Simulation summary

When EuPtGe3 (I4mm) is measured, the volume is 20.05 Å³/atom (293 K, diffraction). We ran DFT (PBEsol) on EuPtGe3 in I4mm and found that its volume is 19.6 Å³/atom.
When SrSnF6 in R-3m is calculated with DFT (r2SCAN), the volume is 13.7 Å³/atom.
We ran DFT (PBEsol) on PdCu4Sb in F-43m (12 GPa) and found that its volume is 12.7 Å³/atom.
When Sr3CaN2F2 in R-3m is calculated with SevenNet-0 (machine-learned potential), the volume is 18.6 Å³/atom.